| Formula | Symmetry | Case | observed | Theory | Remark | Result |
|---|---|---|---|---|---|---|
| Y2Zr3Ge4 | P21/c, No. 14 | - | - | DFT-r2SCAN | - | Ge 4p electron count per atom (filled states) 3.0; Ge 4p-band center vs. EF (occupied states) -2.59 eV |
| CsPbCO3F | P-6m2, No. 187 | +1.5% biaxial (0001) strain at constant perpendicular cell length | unstrained CsPbCO3F (P-6m2): band gap = 4.15 eV | DFT-HSE06 | - | theoretical energy gap 4.80 eV |
| Tl2Co3RuF12 | C2/m, No. 12 | - | - | r²SCAN+U | - | Curie–Weiss temperature -25 K |
| FePdBr5 | C2/c, No. 15 | - | - | r²SCAN+U+rVV10 | - | hole DOS effective mass 2.5 mₑ; effective valence band density of states (300 K) 9.7e+19 cm^-3; energy separation to the next valence band of the same spin 0.01 eV |
| Fe8O9(OH)6 | C2/m | - | - | r²SCAN+U+rVV10 | - | volumetric mass density 4.14 g/cm3 |
| Ba2LaFe3O9(01-12) | P-3m1, No. 164 | top layer half a layer of O, then LaFeO | - | DFT-r2SCAN | - | work function Φ 4.34 eV |
| Y2VRu3 | Cmmm, No. 65 | - | - | DFT-r2SCAN | - | ΔEf -0.24 eV atom⁻¹ |
| LaRh4Bi | F-43m, No. 216 | - | - | DFT-r2SCAN | - | Bi 6s electron count per atom (filled states) 1.7; Bi 6s-band center vs. EF (occupied states) -11.32 eV; Bi 6p electron count per atom (filled states) 2.9; Bi 6p-band center vs. EF (occupied states) -4.14 eV |
| Rb2Ti2O5 | C2/m, No. 12 | - | - | DFT-r2SCAN | - | Vzz(Rb) -5.41 ×10²¹ V/m²; η of the EFG at Rb 0.12; magnitude of the Rb quadrupole coupling constant 17.5 MHz; position of the highest-frequency peak in the rubidium NQR spectrum 8.75 MHz; Vzz(Ti) -1.72 ×10²¹ V/m²; η of the EFG at Ti 0.33 |
| Mg4Au2Ga5 | P2/m, No. 10 | - | - | DFT-r2SCAN | - | theoretical band gap including spin-orbit coupling 0.00 eV |
| C12H8CdI2N4O | P21, No. 4 | - | - | r²SCAN+rVV10 | - | energy above the ground-state hull 259 meV/atom; cohesive energy 4.98 eV atom⁻¹; volumetric mass density 2.49 g/cm3; DFT+SOC formation energy -0.072 eV atom⁻¹ |
| TiNbAu | P-3m1, No. 164 | - | - | DFT-r2SCAN | - | cell length a 4.490 Å; unit-cell parameter c 5.817 Å; volumetric mass density 11.04 g/cm3; mean nearest-neighbor separation 2.740 Å |
| NaMgAlH6 | P-31c, No. 163 | - | - | DFT-r2SCAN | - | average volume per atom 10.9 Å³ per atom |
| Sr3GeO5 | I4cm | - | - | r²SCAN shifted to the HSE06 gap | - | static index of refraction (electronic only) 1.81; ε_inf 3.28; 589 nm refractive index 1.84; long-wavelength birefringence 0.014; birefringence at 589 nm 0.015; V-number 46 |
| CuB2O4 | C2/c, No. 15 | - | - | DFT-r2SCAN | not the ground state | net magnetization 0.14 μB/atom |
| SrLaPd | Cmcm | - | - | r²SCAN+rVV10 | - | ρλ product along the least favorable axis 31.1 ×10⁻¹⁶ Ω m² |
| YScC | P2/m, No. 10 | under uniaxial strain of +2.4% in the [010] direction, other dimensions fixed | - | DFT-HSE06 | - | theoretical energy gap 0.00 eV |
| Sb2OS2 | P4/nmm, No. 129 | - | Sb2OS2 (kermesite, P-1): refractive index = 2.75 (at 589 nm, anisotropic crystal) | HSE06+D3(BJ) | - | E_onset (α = 10 μm⁻¹) 0.946 eV; optical reflectivity at a wavelength of 589 nm 54.05 %; 589 nm refractive index 3.922; absorption index k at 589 nm 3.149; 193 nm refractive index 1.403; absorption index k at 193 nm 2.519 |
| BaTiOF4 | Pbcm, No. 57 | - | - | DFT-r2SCAN | - | electron band mass 5.60 mₑ |
| Ra4NiRe2O12 | R-3m, No. 166 | - | - | r²SCAN+U | - | average spin moment per Ni atom including induced moments 2 μ_B |
| cinnabar-type HgTe | - | biaxially strained by -2% in the (11-20) plane | unstrained HgTe (F-43m): volume = 34.01 Å³/atom (diffraction) | DFT-HSE06 | - | average volume per atom 32.1 Å³ per atom |
| petedunnite (CaZnSi2O6) | C2/c, No. 15 | electrons in the conduction band | - | HSE06 with spin–orbit coupling | - | Seebeck coefficient S at T = 600 K and doping concentration 1e+18 cm⁻³ -470 uV/K; Seebeck coefficient S at T = 600 K and doping concentration 1e+19 cm⁻³ -275 uV/K; Seebeck coefficient S at T = 600 K and doping concentration 1e+20 cm⁻³ -107 uV/K |
| ordered Hf0.5Zr0.5Pt3 | R-3m, No. 166 | - | - | DFT-r2SCAN | - | net magnetization 0.00 μB/atom |
| MgIrSn2 | Cmcm, No. 63 | - | - | DFT-r2SCAN | - | single-crystal elastic constant C44 45.0 GPa; single-crystal elastic constant C55 79.6 GPa; single-crystal elastic constant C66 36.0 GPa |